Task: estimate the r2SCAN+rVV10 result for BaB₃N₃F₂ in P1̄.
Answer: atomic volume 12.5 Å³ per atom

Q: What does GGA-PBEsol give for stillwellite-type CaBPO₅?
A: The atomic volume is 10.6 Å³ per atom.
Experiment gives it a volume of 10.65 Å³/atom (diffraction).

Task: estimate the r²SCAN result for La₄RhGa in C2/c.
Answer: atomic volume 29.6 Å³ per atom

Task: estimate the r2SCAN+rVV10 result for ordered NiTe₁.₅Se₀.₅ in C2/m.
Answer: atomic volume 21.5 Å³ per atom

Q: What does r2SCAN+U give for CaW(PO4)2 in C2/m?
A: The atomic volume is 12.6 Å³ per atom.

Task: estimate the r²SCAN result for Sc₂Ni₂BiSb in Pm.
Answer: atomic volume 19.3 Å³ per atom

Q: What does HISS give for Sc₂AuGa₃ in P3m1?
A: The atomic volume is 18.2 Å³ per atom.

Q: What does r2SCANh give for Ta₃O₈ in Pmma?
A: The atomic volume is 13.3 Å³ per atom.
Experimentally, it has a volume of 13.02 Å³/atom (diffraction).

Q: What does r2SCAN-L give for wurtzite BAs (under 8 GPa)?
A: The atomic volume is 13.1 Å³ per atom.
In experiments on BAs (F-43m) at ambient pressure, the volume is 13.63 Å³/atom (diffraction).

Task: estimate the r²SCAN result for La3Pt4Ga7 in C2/m.
Answer: atomic volume 19.7 Å³ per atom

Task: estimate the r²SCAN result for InGa2As3 in P63mc.
Answer: atomic volume 24.6 Å³ per atom

Task: estimate the r²SCAN result for NdSb₂O₄Cl in P4/mmm.
Answer: atomic volume 16.2 Å³ per atom

Q: What does r²SCAN give for CaSc₂Se₄ in Cmcm?
A: The atomic volume is 23.8 Å³ per atom.

Q: What does r2SCAN+rVV10 give for Ba₁₀Sb₄O₃ in I4/mmm?
A: The atomic volume is 33.0 Å³ per atom.

Q: What does GFN1-xTB (tight binding) give for Si2GeSn in Pmm2 (+1.5% biaxial strain in the (001) plane)?
A: The atomic volume is 24.9 Å³ per atom.

Q: What does r²SCAN give for RhPt3B2 in C2/m?
A: The atomic volume is 12.8 Å³ per atom.